Task: estimate the r2SCAN result for Mg3Cd3S4Se2 (P3m1, no. 156).
Answer: V/N 25.2 A^3/atom

Task: estimate the r2SCAN result for Ba6Nb2O11 (P1, no. 1).
Answer: V/N 17.7 A^3/atom

Q: What does HSE06 give for Ag2ZnPbS4 (I-4) (-1% biaxial strain in the (001) plane)?
A: The V/N is 23.8 A^3/atom.

Task: estimate the MS1 result for RuCu2 (Immm, no. 71).
Answer: V/N 12.2 A^3/atom

Q: What does r2SCAN+rVV10 give for RbKTlCl3 (P21/m, no. 11)?
A: The V/N is 32.2 A^3/atom.

Q: What does r2SCAN give for RaSr2F6 (I4/mmm, no. 139)?
A: The V/N is 17.9 A^3/atom.

Q: What does r2SCAN give for NbIr (P4/mmm, no. 123)?
A: The V/N is 15.8 A^3/atom.
In experiments on it, the volume is 15.67 Å³/atom (diffraction).

Task: estimate the r2SCAN result for Cs2NbF6 (Cmcm, no. 63).
Answer: V/N 19.3 A^3/atom
Experimentally, Cs2NbF6 (P-3m1) has a volume of 19.50 Å³/atom (293 K, diffraction).

Q: What does PET-OMat-S (machine-learned potential) give for Mg3Hg2S4Te (Imm2)?
A: The V/N is 26.4 A^3/atom.

Q: What does r2SCAN+rVV10 give for HoTe3 (Cmcm, no. 63)?
A: The V/N is 29.6 A^3/atom.
Measurements on it find a volume of 29.07 Å³/atom (300 K, diffraction).

Q: What does PBEsol give for Nb3Ni2Si3Ge (Cm, no. 8)?
A: The V/N is 14.0 A^3/atom.

Q: What does HSE06 give for ZrTiNi2Ge4 (P4mm, no. 99) (at 15 GPa)?
A: The V/N is 13.9 A^3/atom.

Task: estimate the r2SCAN+rVV10 result for ordered Cd0.5Zn0.5S (P-4m2, no. 115).
Answer: V/N 22.0 A^3/atom

Q: What does r2SCAN give for Rb2Eu(CO3)2 (R-3m, no. 166)?
A: The V/N is 15.8 A^3/atom.

Task: estimate the r2SCAN result for SrY2Ag2 (P4/mbm, no. 127).
Answer: V/N 28.5 A^3/atom

Task: estimate the r2SCAN+rVV10 result for PdSeS (P21, no. 4).
Answer: V/N 20.6 A^3/atom